First-principles data

When CoLa2BaO5 (#140) is calculated with DFT (PBE), the net spin moment is 0.33 Bohr magnetons per atom.
We ran DFT (r2SCAN) on ZnCd2PdNi2 (#123) and found that its calculated bandgap is 0.00 eV.
We ran MACE-MPA-0 (machine-learned potential) on ZrNbO4 (P-4m2) and found that its lowest q = 0 optical phonon frequency ν_opt (minus sign if imaginary) is 39.30 1/cm.
We ran rSCAN on AlScN2 (#160) (remark: doubtful) and found that its m_h* (harmonic average over directions) is 4.185 m0.
We ran r2SCAN+rVV10 on Bi2CrS4Cl (C2/m) and found that its highest magnetic moment on any atom is 2.79 μ_B, its magnetic polarization J is 0.00 T and its energy advantage of parallel spin alignment over the best alternative arrangement is -4 meV per magnetic atom.
We ran DFT (PBEsol) on AlB2-type scandium diboride and found that its DOS near E_F (about ±0.2 eV) is 0.307 states/eV per atom, its avg. Fermi velocity v_F is 6.070 10⁵ m/s, its orientationally averaged unscreened plasma frequency is 5.688 eV, its ab-plane unscreened plasma frequency is 5.821 eV, its c-axis Drude plasma frequency is 5.411 eV and its ρ × λ (directional average) is 9.633 10⁻¹⁶ Ω m².
When KO3Br (R3m) is calculated with DFT (r2SCAN), the lattice parameter along the a axis is 5.957 Å, the crystal density is 3.304 g/cm3, the ⟨d_NN⟩ is 1.915 Å, the shortest K–neighbor distance in the first coordination shell is 2.882 Å and the longest K–neighbour distance in the first coordination sphere is 3.041 Å. Measurements on it find a = 6.01, c = 8.162 Å (295 K, powder X-ray diffraction) and a density of 3.27 g/cm³ (hexagonal, 298 K).
When wurtzite cadmium selenide (-1% isotropic strain within the (0001) plane) is calculated with Stillinger-Weber (force field), the strain energy is 2.010 meV atom⁻¹ and the direction-averaged in-plane stress σ_ip (positive for tension) is -1.174 GPa.
When 1T-niobium diselenide is calculated with r2SCAN+rVV10, the enthalpy of formation is -0.96 eV atom⁻¹.
We ran DFT (r2SCAN) on D022 vanadium trialuminide (P = 3 GPa) and found that its volume per atom is 14.1 Å^3/atom.
We ran hybrid DFT (HSE06) on cadmium metaborate (#40) and found that its calculated bandgap is 5.26 eV.
We ran DFT (r2SCAN) on GaCu3K2Te4 (#21) and found that its net spin moment is 0.00 Bohr magnetons per atom.